Simulation summary

tetragonal Mg5Cd3S8 in P-4, tetragonal
functional: r2SCAN meta-GGA
lattice constant a: 5.738 Å
lattice constant c: 11.47 Å

tetragonal silicon disulfide in I-42d, tetragonal, [001] axis strained uniaxially by -1.5%
functional: r2SCAN meta-GGA
lattice constant a: 5.587 Å
lattice constant c: 8.563 Å
density: 2.291 g/cm³
mean distance to the nearest neighbour: 2.135 Å
shortest distance from S to its first shell of neighbours: 2.135 Å
longest distance from S to its first shell of neighbours: 2.135 Å
observed: unstrained SiS2 (I-42d): a = 5.42, c = 8.718 Å (diffraction); unstrained SiS2 (orthorhombic, Ibam): density = 2.04 g/cm³

hexagonal Nb4AlC3 in P63/mmc, hexagonal
functional: BEEF-vdW
lattice constant a: 3.147 Å
lattice constant c: 24.338 Å
observed: a = 3.13, c = 24.12 Å

trigonal Zr3SSe3Te2 in P3m1, trigonal, +1.2% (0001) biaxial strain
functional: r²SCAN+D3(BJ)
lattice constant a: 3.867 Å
lattice constant c: 18.93 Å
density: 5.405 g/cm³
mean distance to the nearest neighbour: 2.716 Å
shortest distance from S to its first shell of neighbours: 2.594 Å
longest distance from S to its first shell of neighbours: 2.594 Å

orthorhombic CN in Pnnm, orthorhombic, +0.5% (010) biaxial strain
functional: r2SCAN meta-GGA
lattice constant a: 3.957 Å
lattice constant b: 5.281 Å
lattice constant c: 2.378 Å
density: 3.477 g/cm³
mean distance to the nearest neighbour: 1.433 Å
shortest distance from N to its first shell of neighbours: 1.433 Å
observed: CN (Pnnm): a = 3.935 Å (single crystal, synchrotron single-crystal XRD, on the paper's own axes)

hexagonal TiPtIn in P63/mmc, hexagonal
functional: r2SCAN meta-GGA
lattice constant a: 4.618 Å
lattice constant c: 5.629 Å
density: 11.43 g/cm³
mean distance to the nearest neighbour: 2.716 Å

Y2Cu4GaAl3 in C222, Ge substituting for Al (4-fold site), 1 in 9
functional: r2SCAN meta-GGA
lattice constant a: 5.791 Å
lattice constant b: 5.838 Å
lattice constant c: 10.05 Å
mean distance from the doped site to its 4 nearest neighbours: 2.435 Å
change in volume per atom: -0.159 %

Ta3Cu2Al3 in P3m1
functional: r2SCAN meta-GGA
lattice constant a: 4.374 Å
lattice constant c: 7.931 Å
density: 9.489 g/cm³
mean distance to the nearest neighbour: 2.559 Å
shortest distance between two atoms: 2.431 Å

trigonal CdZn3S3Te in P3m1, trigonal
functional: r2SCAN meta-GGA
lattice constant a: 3.979 Å
lattice constant c: 13.40 Å
density: 4.809 g/cm³
mean distance to the nearest neighbour: 2.414 Å

trigonal Ti3VAl2C2 in P-3m1, trigonal, point defect B_C (site 2 of 3), 8.33% B doping
functional: r2SCAN meta-GGA
lattice constant a: 3.016 Å
lattice constant c: 27.14 Å
mean distance from the doped site to its 6 nearest neighbours: 2.119 Å
change in volume per atom: 0.596 %

tetragonal Ag2CoSnS4 in I-4, tetragonal, -1% (001) biaxial strain
functional: r2SCAN meta-GGA
lattice constant a: 5.708 Å
lattice constant c: 11.00 Å
density: 4.831 g/cm³
mean distance to the nearest neighbour: 2.361 Å
shortest distance from Co to its first shell of neighbours: 2.275 Å
longest distance from Co to its first shell of neighbours: 2.275 Å

tetragonal cadmium metaborate (CdB2O4) in I4/m, tetragonal, [001] axis strained uniaxially by -2.4%
functional: HSE06 hybrid DFT
lattice constant a: 6.049 Å
lattice constant c: 3.953 Å
density: 4.547 g/cm³
mean distance to the nearest neighbour: 1.576 Å
shortest distance from B to its first shell of neighbours: 1.467 Å
longest distance from B to its first shell of neighbours: 1.467 Å

orthorhombic Ca2Au4AgAl3 in C222, orthorhombic, point defect In_Al (5-fold site), site fraction 1/9
functional: r2SCAN meta-GGA
lattice constant a: 6.209 Å
lattice constant b: 6.152 Å
lattice constant c: 10.96 Å
mean distance from the doped site to its 5 nearest neighbours: 2.763 Å
change in volume per atom: 1.531 %

V2O5 in P-1
functional: rVV10
remark: doubtful
lattice constant a: 4.282 Å
lattice constant c: 6.724 Å

SbTe in P-3m1
functional: r²SCAN+D3(BJ)
lattice constant a: 4.301 Å
lattice constant c: 23.99 Å
observed: a = 4.26, c = 23.9 Å (BiSe type)

monoclinic In2Ga2P3As in Pm, monoclinic, -0.75% (001) biaxial strain
functional: r2SCAN meta-GGA
lattice constant a: 6.953 Å
lattice constant b: 4.017 Å
lattice constant c: 7.068 Å
density: 4.779 g/cm³
mean distance to the nearest neighbour: 2.428 Å
shortest distance from P to its first shell of neighbours: 2.369 Å